- Dy2S3 (space group Pnma): vdW-DF-cx volume 20.8 Å³ per atom; vs lab value: volume 21.38 Å³/atom (diffraction)